First-principles data

DFT-PBEsol predicts that ordered Sc0.4Ga0.6N (space group Imm2) has a lowest ω_opt(Γ) (< 0 if imaginary) of 113.9 cm^-1, an ε∞ (isotropic average) of 6.475 and a long-wavelength index of refraction (isotropic average) of 2.545.
GW (G0W0 from r2SCAN) predicts that BaY2Si2O7F2 (space group P-1) has a calculated Eg^dir of 8.18 eV, a VBM quasiparticle weight Z of 0.79, a renormalisation factor Z at the conduction-band minimum of 0.86, a calculated fundamental gap including spin–orbit effects of 8.18 eV and a calculated lowest direct bandgap including spin-orbit interaction of 8.18 eV.
r2SCAN+rVV10 with HSE06 band edges gives a germanium-on-arsenic substitution (Ge_As) in As4Sr3 (space group Fdd2) (Wyckoff site 16b, x = 0.09, y = 0.5, z = 0.0, growth conditions minimizing the defect formation energy) a formation energy (EF = Eg/2) of 0.98 eV.
DFT-PBEsol predicts that BeCdSi2P4 (space group I-4) (remark: without LO-TO splitting) has a highest phonon wavenumber at q = 0 (without LO–TO splitting) of 528 cm^-1.
HSE06+SOC gives holes in the valence band of N2O3Ti3 (space group Cmcm) a Seebeck coefficient (1e+18 cm⁻³ doping, 300 K) of 475 μV K⁻¹, a Seebeck coefficient (1e+19 cm⁻³ doping, 300 K) of 280 μV K⁻¹, a Seebeck coefficient (1e+20 cm⁻³ doping, 300 K) of 110 μV K⁻¹ and a Seebeck coefficient (1e+21 cm⁻³ doping, 300 K) of 37 μV K⁻¹.
revTPSS predicts that La2S3 (space group Pnma) has a calculated energy band gap of 0.98 eV. Experiment gives La2S3 (phase not stated) a band gap of 2.7 eV.
DFT-r2SCAN predicts that Cu2Rh3Y (space group P6/mmm) has an absolute value of eQV_zz/h at the copper nucleus of 18.3 MHz and a highest pure quadrupole resonance frequency of copper of 9.17 MHz.
DFT-r2SCAN predicts that CuInSn2 (space group R3m) has a DOS at the Fermi level (SOC included) of 0.34 per eV per atom.
r2SCAN+rVV10 gives Ba2CuAgN (space group P21/m) a number of electrons in occupied 2p states per N atom of 4.6 and a centroid of the occupied N 2p PDOS (EF = 0) of -2.42 eV.
DFT-HSE06 gives Br5NiRb2 (space group I4mm) a calculated energy band gap of 0.97 eV.
DFT-HSE06 gives rock-salt EuS (space group Fm-3m) a calculated energy band gap of 0.32 eV. When EuS (Fm-3m) is measured, the band gap is 1.64 eV (optical absorption edge).
DFT-HSE06 gives ordered Hf0.5Ti0.5O2 (space group C2/m) a calculated energy band gap of 4.20 eV. As measured, Hf0.5Ti0.5O2 (orthorhombic, Pbcn) has an optical gap of 3.42 eV (nanostructure, nanocrystalline sputtered film, allowed indirect transition, optical transmission).
r2SCAN with HSE06 band edges predicts that a zinc-on-potassium antisite in Ruddlesden-Popper K₃Zn₂F₇ (Wyckoff position 4e at (0, 0, 0.18)) has a free-to-bound emission linewidth at room temperature (hole capture in charge state -1) of 0.76 eV.
DD-RSH-CAM predicts that Cr on Ti's site in Ba2Ti4O9F2 (space group C2/m) (site 4i at 0.17 0 0.23) (remark: further charges may be stable) has a transition level ε(+2/+1) measured from the VBM of 0.39 eV, a transition level ε(+2/+1) measured down from the CBM of 5.03 eV, a transition level ε(+1/0) measured from the VBM of 1.45 eV, a transition level ε(+1/0) measured down from the CBM of 3.97 eV, a transition level ε(0/-1) measured from the VBM of 1.95 eV and a transition level ε(0/-1) measured down from the CBM of 3.47 eV.
DFT-r2SCAN predicts that Ti3Ta2B6 (space group Cmmm) has a Fermi-level DOS projected onto Ti 3d orbitals (per eV per Ti atom) of 0.55, a Fermi-level DOS projected onto Ta 5d orbitals (per eV per Ta atom) of 0.49 and a Fermi-level DOS projected onto B 2p orbitals (per eV per B atom) of 0.061.
r2SCAN with HSE06 band edges predicts that C on N's site in gamma-Ge3N4 (space group Fd-3m) has a ZPL of the conduction-band-to-defect transition (initial charge state 0) of 2.13 eV, a relaxation energy for electron capture in charge state 0 of 0.60 eV, a mean phonon energy ħω for electron capture at q = 0 of 69 meV, a lower-bound Huang-Rhys factor for capture of an electron by the defect with charge 0 of 8.6 and a vertical emission energy for radiative electron capture by the 0 state of 1.54 eV.
DFT-r2SCAN predicts that B(010) surface (space group Pnnm) (B (out of 3 B) termination above 2 B (out of 3 B), 2 B, 2 B, 2 B, 2 B, 3 B, 3 B and 2 B, from the bulk band edges) has a conduction band minimum below the vacuum level of 4.37 eV.
DFT-r2SCAN gives Hf6PdRh5 (space group Immm) an electronic density of states at the Fermi level N(EF) of 0.65 per eV per atom.
DFT-r2SCAN gives CaMo2O8Sr (space group I-4m2) a closest Mo–O contact distance of 1.76 Å, a closest Ca–O contact distance of 2.43 Å and a closest Sr–O contact distance of 2.46 Å.
TASK predicts that AsCuSe (space group Pbcn) has an excess of the minimum direct energy gap over Eg (DFT, TASK functional) of 0.00 eV.
DFT-r2SCAN gives Yb3Ga5O12 (space group Ia-3d) a ρ_calc of 7.77 g/cm^3.
DFT-r2SCAN predicts that LaNiRhSnP (space group P4/nmm) has a Vzz(La) of 8.26 ×10²¹ V/m², an electric field gradient asymmetry η at the lanthanum nucleus of 0.00, an absolute value of eQV_zz/h at the lanthanum nucleus of 41.1 MHz, a highest pure quadrupole resonance frequency of lanthanum of 8.81 MHz, a Vzz(Ni) of 1.21 ×10²¹ V/m² and an electric field gradient asymmetry η at the nickel nucleus of 0.00.
DFT-HSE06 predicts that Ca3FN3Si(021) surface (space group C2/c) (half a layer of Ca2N2 termination above Ca, from the bulk band edges) has a conduction band minimum below the vacuum level of -0.19 eV.
r2SCAN+D4 gives HfS2 (space group P63mc) a ρ_calc of 5.83 g/cm^3 and a ΔE vs. competing phases of -88 meV per atom. As measured, HfS2 (hexagonal, P-3m1) has a density of 6.03 g/cm³ (theoretical density).